Co5RhPt2 in P3m1; r2SCAN; density 12.93 g/cm³; mean distance to the nearest neighbour 2.503 Å; lattice constant a 2.641 Å; lattice constant c 16.75 Å; mean distance from the Co site to its 12 nearest neighbours 2.574 Å
C4Cl6Ge2O4Ru in P21/c, at a pressure of 2 GPa; r²SCAN+D3(BJ) (remark: doubtful); hole mass (harmonic mean over directions) 3.357 m_e
Co2SnTeZr2 in I-42d; HSE06; calculated band gap 1.45 eV
Pt3S5Se5Zr2 in P3m1, neutral Se_i center, 45-atom supercell, elemental reference states; PET-MAD-S 1.6+D3(BJ) (machine-learned potential); defect formation energy 1.69 eV
Co3La2Sn in R-3m; r²SCAN+SOC; spin magnetisation 0.36 T
Ag2CuPTe4 in I-4, neutral Vac_Cu center; r²SCAN+rVV10; change of the net moment by a vacancy 0.00 μB
CuLiS2Tl2 in Ibam; r²SCAN+rVV10; energy above hull 21 meV/atom; cohesive energy 3.41 eV/atom; density 7.23 g/cm³; formation energy with spin-orbit coupling -0.596 eV/atom
ordered Cd0.75Mg0.25S0.75Se0.25 in R3m; r2SCAN; energy of formation -1.01 eV per atom
Ca5Cd3 in P4/mmm; r2SCAN; states at the Fermi level 0.76 per eV per atom
alpha-MoSi2; PBEsol; shear modulus 190.5 GPa; Young's modulus 444 GPa [measured: shear modulus 166.5 GPa (tetragonal, sample density 6.041 g/cm3, about 97% dense), Young's modulus 440 GPa (at room temperature)]
C22H22Cl2CuN2O8S2 in P-1; r²SCAN+rVV10; electron density of states mass 12 m_e; effective density of conduction states at 300 K 9.8e+20 per cm³; distance to the next conduction band of its spin 1.06 eV; distance to the conduction bottom of the other spin 1.06 eV; hole density of states mass 9.7 m_e; effective density of valence states at 300 K 7.5e+20 per cm³
Cu3TaS3Te in R3m, +3.38% shear strain between [0001] and [1-100]; TM; energy relative to the unstrained cell 2.508 meV/atom; shear stress 1.196 GPa
Dy2Ir2Zn in Immm, (011) slab; r2SCAN; surface energy 1.52 J/m²
Re3Ti5 in P4/mmm; LDA; energy of formation -0.34 eV per atom
ordered W0.75Mo0.25Te0.5SeS0.5 in P3m1; r²SCAN+rVV10; energy above hull 66 meV/atom; cohesive energy 4.98 eV/atom; density 8.41 g/cm³; formation energy with spin-orbit coupling -0.526 eV/atom
TiZnAl in P63/mmc, +2% uniaxial strain along [1-100], other dimensions held; HSE06; energy relative to the unstrained cell 4.357 meV/atom; uniaxial stress, positive in tension 4.413 GPa
Ag3AlBa2Ge4 in P-4m2; r2SCAN; unscreened plasma energy of free electrons 4.10 eV; least unscreened plasma energy over polarisations 2.22 eV; lowest plasmon 12.08 eV; sunlight absorbed by an opaque piece 45 %; daylight through a 10 nm film 32 %; width of hyperbolic range 0.00 eV
GaPr2 in Pnma; r2SCAN; colour CIELAB (L*) 80; colour CIELAB (a*) -1; colour CIELAB (b*) 0.00; colour CIELAB (C*) 1
Ba2CaGa2P4 in C2/m; r²SCAN+rVV10; bulk over shear modulus 1.68; longitudinal sound speed 4.62 km/s; transverse sound speed 2.66 km/s; mean sound speed 2.96 km/s; Debye temperature 302 K; minimum lattice thermal conductivity 0.65 W/(m K)
bcc Fe in Im-3m; r2SCAN; elastic constant (C11) 222 GPa; elastic constant (C12) 150 GPa; elastic constant (C44) 101 GPa [measured: C11 237 GPa (bcc, 250 K), C12 141 GPa (α, bcc, single crystal, 298 K), C44 116 GPa (α, 298 K)]
Yb2IrGe2 in C2/m; r2SCAN; resistivity times mean free path along worst axis 46.4 ×10⁻¹⁶ Ω m²; spin polarisation of current 65 %
GaPAs (37.5% As) in P63mc, disordered solid solution; r2SCAN; mixing energy 5.8 meV/atom; interaction parameter 0.049 eV per shared site; density 4.60 g/cm³; volume above Vegard's law -0.1 %
O6PmPuRb2 in Fm-3m; r2SCAN; energy of formation -2.68 eV per atom
BaMnPr2S5 in I4/mcm, at T = 300 K; r2SCAN; frequency below which heat is carried in 100 nm grains (50%) 48 cm-1; frequency below which heat is carried in 100 nm grains (90%) 161 cm-1
Si2SrZn in Cmcm; r2SCAN; reflectance (450 nm) 43 %; reflectance (550 nm) 49 %; reflectance (633 nm) 54 %; reflectance (650 nm) 55 %
NaAu2PO4 in I-42m; r2SCAN; energy of formation -1.28 eV per atom
TlNpO3 in P4/mbm; r2SCAN; magnetisation 0.29 T
Au2LaSr in Amm2; r2SCAN; permittivity at 633 nm (ε1) -6.0; permittivity at 633 nm (ε2) 8.1
Ga2NiS4 in C2; r2SCAN; field gradient Vzz (Ni) 6.85 ×10²¹ V/m²; field gradient's asymmetry (Ni) 0.72; quadrupole coupling size (Ni) 26.8 MHz; highest NQR line (Ni) 14.5 MHz
F6Fr2W in I4/mmm; r²SCAN+U; energy above hull 0.0 meV/atom; density 6.09 g/cm³
ZnAlF5 in Immm, electrons; r²SCAN+SOC; Seebeck coefficient at 900 K (doping 1e+18 per cm³) -564 μV/K; Seebeck coefficient at 900 K (doping 1e+19 per cm³) -367 μV/K; Seebeck coefficient at 900 K (doping 1e+20 per cm³) -181 μV/K
η-CMo4Ni2; r2SCAN; superconducting temperature at other mu star (0.10) 5.3 K; superconducting temperature at other mu star (0.16) 2.3 K